HSE06 with spin–orbit coupling run on Ag3AsS3 (silver thioarsenite) (R3c, No. 161), conduction electrons finished: peak thermoelectric power factor per relaxation time at room temperature = 14 ×10¹⁰ W/(m K² s), peak thermoelectric power factor per relaxation time at 600 K = 37 ×10¹⁰ W/(m K² s), peak thermoelectric power factor per relaxation time at 900 K = 53 ×10¹⁰ W/(m K² s)
DFT (PBEsol) run on ZnInAlS4 (I-4, No. 82), -1.5% biaxial strain in the (100) plane finished: lowest zone-center optical phonon frequency (negative if imaginary) = 89.20 1/cm, mean clamped-ion dielectric constant = 5.909, isotropically averaged refractive index n(λ → ∞) = 2.431
r2SCAN meta-GGA run on Sr2FeCuSn4 (Amm2, No. 38) finished: B_0 = 53 GPa
r2SCAN meta-GGA run on CoAsTe (P2_1/c, No. 14) finished: plasma frequency ω_p = 1.23 eV, square root of the mean-square Fermi velocity = 2.93 ×10⁵ m/s, ρ_0 × λ = 103 ×10⁻¹⁶ Ω m², smallest principal plasma frequency = 1.06 eV, max. plasma freq. = 1.39 eV, resistivity–mean free path product along the best axis = 90.2 ×10⁻¹⁶ Ω m²
r2SCAN meta-GGA run on NbNi2 (I4/mmm, No. 139) (remark: metallic, and in good metals electrons carry most of the heat) finished: bulk-to-shear modulus ratio = 3.01, speed of longitudinal sound waves = 5.92 km s⁻¹, speed of sound (transverse waves) = 2.84 km s⁻¹, Debye sound velocity v_D = 3.20 km s⁻¹, Debye temperature = 405 K, minimum lattice thermal conductivity κ_min = 1.2 W/m·K
HSE06, of the electrons alone, at long wavelengths run on AgIrS2 (R3m, No. 160) finished: double refraction = 0.249, refractive index = 3.140
EAM (force field) run on W4Mo4CoNi (P1) finished: mean atomic volume = 15.2 Å3/atom
DFT (PBEsol) run on Mg2Nb2Zr (I4/mmm, No. 139) finished: lowest zone-center optical phonon frequency (negative if imaginary) = 67.85 1/cm
r2SCAN with spin–orbit coupling run on ZnInRhO4 (Imma, No. 74) finished: spin splitting of the valence band = 0.00 meV, valence-band spin-splitting coefficient α = 0.00 eV Å, energy separation of the spin-split conduction bands = 0.00 meV, spin-splitting strength α in the conduction band = 0.00 eV Å
r2SCAN meta-GGA run on Ni7Pt (Fm-3m), (111) surface, ending in Ni3Pt over 4 Ni and, on the other side, ending in 4 Ni over Ni3Pt finished: γ_avg = 1.99 J m⁻², half the trace of the mean surface stress tensor (tensile positive) = 2.3 N/m
r2SCAN meta-GGA run on La4YS5 (I4/m, No. 87) finished: enthalpy of formation = -2.39 eV/atom
r2SCAN meta-GGA run on Mn2Pd9Sn (P4/mmm, No. 123) (remark: metallic, and in good metals electrons carry most of the heat) finished: bulk-to-shear modulus ratio = 3.05, speed of longitudinal sound waves = 4.67 km s⁻¹, speed of sound (transverse waves) = 2.23 km s⁻¹, Debye sound velocity v_D = 2.51 km s⁻¹, Debye temperature = 301 K, minimum lattice thermal conductivity κ_min = 0.83 W/m·K
r2SCAN with HSE06 band edges run on Gd3Si5 on Si(110) (remark: 4f levels left out) finished: n-type Schottky barrier = 0.416 eV, p-type Schottky barrier = 0.703 eV
r2SCAN meta-GGA run on ScPt8 (I4/mmm, No. 139) finished: number of 3d electrons per scandium atom in filled states = 1.8, E_F-referenced center of mass of the occupied Sc 3d partial DOS = -3.14 eV, number of 5d electrons per platinum atom in filled states = 8.9, E_F-referenced center of mass of the occupied Pt 5d partial DOS = -3.35 eV
r2SCAN meta-GGA run on Sr2ZnGa3Al4 (P-4m2, No. 115) finished: number of 3d electrons per zinc atom in filled states = 9.9, E_F-referenced center of mass of the occupied Zn 3d partial DOS = -7.59 eV, number of 4s electrons per gallium atom in filled states = 1.1, E_F-referenced center of mass of the occupied Ga 4s partial DOS = -6.90 eV, number of 4p electrons per gallium atom in filled states = 2.7, E_F-referenced center of mass of the occupied Ga 4p partial DOS = -3.00 eV
r2SCAN+rVV10 run on C14H14CoN2O4 (P-1, No. 2) finished: number of 2p electrons per nitrogen atom in filled states = 3.4, VBM-referenced center of mass of the occupied N 2p partial DOS = -5.42 eV, number of 1s electrons per hydrogen atom in filled states = 0.6, VBM-referenced center of mass of the occupied H 1s partial DOS = -6.58 eV, number of 3d electrons per cobalt atom in filled states = 7.2, VBM-referenced center of mass of the occupied Co 3d partial DOS = -1.86 eV
r2SCAN meta-GGA run on Sc6Ir5Sn (Immm, No. 71) finished: Sc–Ir nearest-neighbor distance = 2.77 Å, Sc–Sn nearest-neighbor distance = 2.89 Å
r2SCAN meta-GGA run on CsLaCuO3 (C2/m) finished: Cu–O nearest-neighbor distance = 1.91 Å, La–O nearest-neighbor distance = 2.43 Å, Cs–O nearest-neighbor distance = 2.97 Å
HSEsol run on Zr2Ir6B (Fm-3m, No. 225), (111) face, 9.3 Å film finished: E_vac − E_F = 5.45 eV
r2SCAN+rVV10 run on K3PbPu3Se8 (R-3m, No. 166) finished: Pu–Se nearest-neighbor distance = 2.85 Å, Pb–Se nearest-neighbor distance = 3.05 Å, K–Se nearest-neighbor distance = 3.28 Å
HSE06 hybrid DFT run on CaAg2GeS4 (I-42m, No. 121), -0.5% uniaxial strain along [001] finished: average transverse strain = 0.118 %
r2SCAN+U run on Rb2NiO2 (I4/mmm, No. 139) finished: avg. Bader vol. (Rb) = 27.0 Å3, avg. Bader vol. (Ni) = 21.9 Å3, avg. Bader vol. (O) = 18.5 Å3
HSE06 hybrid DFT run on chalcopyrite silver gallium selenide finished: cell length a = 6.023 Å, lattice parameter c = 11.06 Å, ρ = 5.555 g/cm3, average nearest-neighbor distance ⟨d_NN⟩ = 2.484 Å, minimum distance from Ag to its nearest neighbors = 2.664 Å, first-shell Ag bond distance (max.) = 2.664 Å [measured: a = 5.973, c = 10.88 Å (chalcopyrite), density = 5.7 g/cm³ (chalcopyrite, 298 K)]
HSE06 hybrid DFT run on GaNb3S6 (Cm, No. 8) finished: magnetic moment = 0.00 μ_B/atom
r2SCAN meta-GGA run on Ca2Pd2In (C2/c, No. 15) finished: elastic constant C11 = 102 GPa, elastic constant C12 = 42.2 GPa, elastic constant C13 = 55.0 GPa, elastic constant C22 = 91.8 GPa, elastic constant C23 = 45.3 GPa, elastic constant C33 = 100 GPa
r2SCAN+U run on TlCr2SnO8 (C2/m, No. 12) finished: enthalpy of formation = -1.65 eV/atom
r2SCAN+DMFT at 600 K with a fixed double counting, paramagnetic run on CrCoSi (Pnma, No. 62), double counting: fixed, bands: r2scan, kelvin: 600 finished: E_g (DMFT, paramagnetic) = 0.0 eV
r2SCAN meta-GGA run on Ba2In6Sn (P-3m1) finished: unscreened free-electron (Drude) plasma energy = 3.76 eV, minimum unscreened plasma energy over polarizations = 2.91 eV, lowest plasmon energy ħω_pl = 10.66 eV, negative of the ratio of the real to the imaginary part of the permittivity at 633 nm = 0.51, total solar absorptance of an opaque surface = 33 %, VLT (10 nm film) = 22 %
HSEsol run on calcite-type iron carbonate finished: polycrystalline shear modulus G = 49.6 GPa, isotropic Young's modulus = 132 GPa, isotropic Poisson's ratio = 0.332, c11 = 242 GPa, c12 = 125 GPa, c13 = 85.9 GPa [measured: shear modulus = 51 GPa (siderite, isotropic polycrystal average), Poisson's ratio = 0.32 (siderite, isotropic polycrystal average), C11 = 229 GPa (by Brillouin spectroscopy), C12 = 112 GPa (by Brillouin spectroscopy), C13 = 75 GPa (by Brillouin spectroscopy); FeCO3 (siderite, R-3c): Young's modulus = 125 GPa (film, 298 K, average, polycrystalline corrosion scale grown on carbon steel, Vickers micro-indentation)]
r2SCAN meta-GGA run on Y2NiRuAl (Imm2, No. 44) finished: V_zz at the Ru nucleus = -12.6 ×10²¹ V/m², Ru quadrupolar asymmetry parameter η_Q = 0.59, Ru quadrupolar coupling magnitude = 140 MHz, highest Ru NQR frequency = 39.7 MHz, V_zz at the Al nucleus = 3.67 ×10²¹ V/m², Al quadrupolar asymmetry parameter η_Q = 0.54
r2SCAN meta-GGA run on Sr2Au4Zn3Si (P-4m2, No. 115) finished: plasma frequency ω_p = 4.26 eV, square root of the mean-square Fermi velocity = 6.90 ×10⁵ m/s, ρ_0 × λ = 20.0 ×10⁻¹⁶ Ω m², smallest principal plasma frequency = 2.91 eV, max. plasma freq. = 4.80 eV, resistivity–mean free path product along the best axis = 15.6 ×10⁻¹⁶ Ω m²
r2SCAN+rVV10 run on CsLa2CuS4 (Cmcm, No. 63) finished: number of 5p electrons per cesium atom in filled states = 6.0, VBM-referenced center of mass of the occupied Cs 5p partial DOS = -8.03 eV, number of 5d electrons per lanthanum atom in filled states = 1.8, number of 4f electrons per lanthanum atom in filled states = 0.2, VBM-referenced center of mass of the occupied La 4f partial DOS = -1.73 eV, number of 3d electrons per copper atom in filled states = 9.7